First-principles data

rhenium selenide sulfide (ReSeS) in P-1 by r²SCAN+rVV10 => hole effective mass at 16° from the normal to the ac plane 0.80 m0, effective mass of holes at 21° to the c-axis 1.2 m0, hole mass along an axis tilted 23° from [101] 2.7 m0
CdHg2S2Se in Cmc2_1, positive charge carriers (holes) by r²SCAN + SOC (remark: The undoped crystal's own electrons and holes change the coefficient by 10 μV/K or more up to 10¹⁹ per cm³ at 600 K and up to 10²⁰ at 900 K, and the second set's often at heavier doping and lower temperature too. Those values, of which some even have their sign reversed, hang on the gap, and on giving electrons and holes the same relaxation time. r2SCAN usually makes a gap too narrow. HSE06 gives these bands a gap of 0.79 eV) => Seebeck coefficient at 300 K and a carrier concentration of 1e+18 cm⁻³ 533 μV K⁻¹, Seebeck coefficient at 300 K and a carrier concentration of 1e+19 cm⁻³ 344 μV K⁻¹, Seebeck coefficient at 300 K and a carrier concentration of 1e+20 cm⁻³ 173 μV K⁻¹, Seebeck coefficient at 300 K and a carrier concentration of 1e+21 cm⁻³ 58 μV K⁻¹
fluorite-type strontium dichloride in Fm-3m by r²SCAN+rVV10 (remark: without LO-TO splitting) => maximum zone-center phonon frequency (no LO-TO splitting) 189 cm^-1
MnNNi2Pd in P4/mmm by DFT (r2SCAN) (remark: metallic, and in good metals electrons carry most of the heat) => Pugh's ratio B/G 2.41, P-wave velocity V_P 5.95 km/s, speed of sound (transverse waves) 3.08 km/s, mean sound velocity v_m 3.44 km/s, Debye temperature 457 K, glass limit of κ_lat 1.3 W m-1 K-1
CuSScSe2Sr in Cmcm by HSE06 + SOC => Seebeck coefficient S_a of the undoped material at 900 K -200 μV K⁻¹, Seebeck coefficient S_b of the undoped material at 900 K -150 μV K⁻¹
CoCuPdPt in P4mm, parallel spin alignment by AM05 => theoretical E_gap 0.00 eV
Ti2PtCu in P4/mmm by DFT (r2SCAN) => mean Bader effective charge Q_B of Ti 1.25 e, mean Bader effective charge Q_B of Pt -1.84 e, mean Bader effective charge Q_B of Cu -0.66 e
tetragonal Na3PS4 in P-421c by MS2 => theoretical E_g^dir 2.86 eV; vs experimental value: band gap 4.05 eV (powder, UV-vis diffuse reflectance)
BaCu2SSe3Si in P1 by DFT (r2SCAN) (remark: signs depend on the cell's orientation) => nonlinear optical coefficient d32 2.84 pm/V, nonlinear optical coefficient d23 -2.25 pm/V, nonlinear optical coefficient d31 1.34 pm/V, nonlinear optical coefficient d33 -1.20 pm/V
C8H6F4 in P-1 by r²SCAN+D4 (remark: doubtful) => directionally averaged hole effective mass (harmonic mean) 5.530 m0
Ru2Si2Tm in I4/mmm by DFT (r2SCAN) => K_0 169 GPa
defect chalcopyrite cadmium selenogallate by DFT (r2SCAN) (remark: signs depend on the cell's orientation) => nonlinear optical coefficient d14 -33.7 pm/V, nonlinear optical coefficient d31 -7.17 pm/V